Simulation summary

monoclinic NbTe2 by r2SCAN+rVV10 → unscreened Drude plasma frequency ħω_p 2.10 eV, minimum Drude plasma frequency over polarization directions 1.21 eV, position of the lowest plasmon resonance 19.30 eV, solar energy absorption of an opaque layer 55 %, visible light transmittance of a 10 nm film 35 %, width of the hyperbolic frequency range 0.00 eV
orthorhombic ordered WSi0.75Ge1.25 (Imm2), at 15 GPa by DFT-r2SCAN → lowest ω_opt(Γ) (< 0 if imaginary) 138.7 cm-1
HfFeSn (P-62m) by DFT-r2SCAN (remark: metallic, and in good metals electrons carry most of the heat) → bulk/shear modulus ratio 1.83, longitudinal wave velocity 4.41 km s⁻¹, transverse sound velocity 2.48 km s⁻¹, average sound speed v_avg 2.76 km s⁻¹, ΘD 315 K, minimum phonon thermal conductivity 0.77 W m⁻¹ K⁻¹
Cu9Ta16O48 (Fmmm) by DFT-HSE06 → calculated band gap in one spin channel 2.14 eV
orthorhombic RuS4Ta (Amm2) by r2SCAN+rVV10 (remark: elastically unstable) → elastic stiffness C44 -5.3 GPa, elastic stiffness C55 64.0 GPa, elastic stiffness C66 26.3 GPa
hexagonal Co2Si (P6_3/mmc) by DFT-r2SCAN → ΔHf -0.2 eV per atom [observed: Co2Si (Pnma): formation enthalpy = -123 kJ/mol (at 298 K, by Knudsen effusion mass spectrometry)]
orthorhombic Co5Zn7Zr (Imm2) by DFT-r2SCAN → ΔHf -0.1 eV per atom
tetragonal Al4CoNi2Ti (P4/mmm), Mg_Ti, 1 in 4 by optB88-vdW → near-Fermi-level density of states (DOS, window half-width ≈ 0.4 eV) 0.540 states/eV per atom
monoclinic Ag2Pd3Sn (P2/m) by DFT-PBEsol → lowest ω_opt(Γ) (< 0 if imaginary) 42.80 cm-1
triclinic Sr(ClO4)2·4H2O (P-1), hole carriers by HSE06 + spin-orbit coupling (remark: The holes are so heavy that they may hop rather than move in bands, which the calculation assumes) → Seebeck coefficient S at T = 600 K and doping concentration 1e+18 cm⁻³ 857 μV/K, Seebeck coefficient S at T = 600 K and doping concentration 1e+19 cm⁻³ 659 μV/K, Seebeck coefficient S at T = 600 K and doping concentration 1e+20 cm⁻³ 460 μV/K, Seebeck coefficient S at T = 600 K and doping concentration 1e+21 cm⁻³ 263 μV/K
BeO (P42/mnm), Ga on Be's site, in the growth that favours it most by r2SCAN with HSE06 band edges → energy of defect formation with the Fermi level at the gap centre 2.12 eV
Mg2Pt3As (R-3m) by DFT-r2SCAN → elastic stiffness C11 254 GPa, elastic stiffness C12 99.9 GPa, elastic stiffness C13 96.0 GPa, elastic stiffness C33 289 GPa, elastic stiffness C44 39.1 GPa, elastic stiffness C14 9.0 GPa
grumiplucite (Bi2HgS4) by r2SCAN+rVV10 → ΔE_hull 0.0 meV per atom, crystal binding energy relative to isolated atoms 3.00 eV per atom, crystal density 6.99 g/cm³, heat of formation with spin-orbit effects included -0.316 eV per atom [observed: density = 7 g/cm³ (grumiplucite, calculated from X-ray cell)]
monoclinic AsBiTe3 (P2_1/m), (1 0 0) slab, Te termination above AsTe by r2SCAN+rVV10 → specific surface energy 0.4 J/m²
orthorhombic Br4Cu2KLi (I222), -1% uniaxial strain along [010] by HISS → mean atomic volume 28 Å³/atom
chalcopyrite AgGaSe2 (I-42d) by DFT-r2SCAN → principal component of the electric field gradient at the silver site 4.61 ×10²¹ V/m², ηQ(Ag) 0.00, principal component of the electric field gradient at the gallium site -0.039 ×10²¹ V/m², ηQ(Ga) 0.00, absolute value of eQV_zz/h at the gallium nucleus 0.160 MHz, highest pure quadrupole resonance frequency of gallium 0.080 MHz